Computed values

[r2SCAN] BaAgInTe3 [P21/m]: Eg (r2SCAN, no SOC) = 0.68 eV
[r2SCAN] C5H10N2S5 [P-1]: Eg (r2SCAN, no SOC) = 3.26 eV
[r2SCAN] Bi2TeSeCl2 [P3m1]: Eg (r2SCAN, no SOC) = 1.30 eV
[r2SCAN] C8H11N7O5 [P-1]: Eg (r2SCAN, no SOC) = 2.40 eV
[r2SCAN] Y2GeWO8 [I-4]: Eg (r2SCAN, no SOC) = 3.48 eV
[r2SCAN] TaOBr2 [C2/m]: Eg (r2SCAN, no SOC) = 1.13 eV
[r2SCAN] ReAcLi2N4 [Pmn2_1]: Eg (r2SCAN, no SOC) = 2.83 eV
[r2SCAN] Ga2BaB2O7 [Cmcm]: Eg (r2SCAN, no SOC) = 4.87 eV
[r2SCAN] Ca3PN [Pm-3m]: Eg (r2SCAN, no SOC) = 1.14 eV
[r2SCAN] La2GeTaN5 [Cmc2_1]: Eg (r2SCAN, no SOC) = 0.91 eV
[r2SCAN] Na2AsTe2 [P2_12_12_1]: Eg (r2SCAN, no SOC) = 1.37 eV
[r2SCAN] LaSeS [P21/c]: Eg (r2SCAN, no SOC) = 0.11 eV
[r2SCAN] C21H12 [R3c]: Eg (r2SCAN, no SOC) = 3.00 eV
[r2SCAN] Na7H5O [Cmcm]: Eg (r2SCAN, no SOC) = 2.99 eV
[r2SCAN] ZrCu2Cs2Se4 [C222]: Eg (r2SCAN, no SOC) = 2.02 eV
[r2SCAN] BiBa4PBr2 [P2/m]: Eg (r2SCAN, no SOC) = 0.92 eV
[r2SCAN] Sr2PtTiO6 [P21/c]: Eg (r2SCAN, no SOC) = 1.44 eV
[r2SCAN] MgCa3O4 [Cmmm]: Eg (r2SCAN, no SOC) = 4.47 eV
[r2SCAN] ThLiNaBr6 [P-31c]: Eg (r2SCAN, no SOC) = 4.39 eV
[r2SCAN] Ag2N11H3 [P2_1/c]: Eg (r2SCAN, no SOC) = 3.41 eV
[r2SCAN] IrI2Br [C2/m]: Eg (r2SCAN, no SOC) = 1.38 eV
[r2SCAN] C24H40O6 [P-1]: Eg (r2SCAN, no SOC) = 4.80 eV
[r2SCAN] BaCsAsSe4 [P2_1/m]: Eg (r2SCAN, no SOC) = 1.19 eV
[r2SCAN] Be2MgS3 [Cc]: Eg (r2SCAN, no SOC) = 3.61 eV
[r2SCAN] KVO3 (potassium metavanadate) [P2_1/m]: Eg (r2SCAN, no SOC) = 2.84 eV; vs experiment: KVO3 (Pbcm): band gap = 3.1 eV (powder, 295 K, diffuse reflectance)
[r2SCAN] SrHI2 [C2/m]: Eg (r2SCAN, no SOC) = 4.31 eV
[r2SCAN] Al7Te10 [R32]: Eg (r2SCAN, no SOC) = 1.76 eV
[r2SCAN] InCoLa2O6 [P2_1/c]: Eg (r2SCAN, no SOC) = 1.64 eV
[r2SCAN] TlRb3O2 [Pmmn]: Eg (r2SCAN, no SOC) = 1.19 eV
[r2SCAN] C20H11ClN2O2 [P-1]: Eg (r2SCAN, no SOC) = 2.84 eV
[r2SCAN] TlK5Br6 [C2/m]: Eg (r2SCAN, no SOC) = 4.61 eV
[r2SCAN] K2NH5 [Cm]: Eg (r2SCAN, no SOC) = 3.83 eV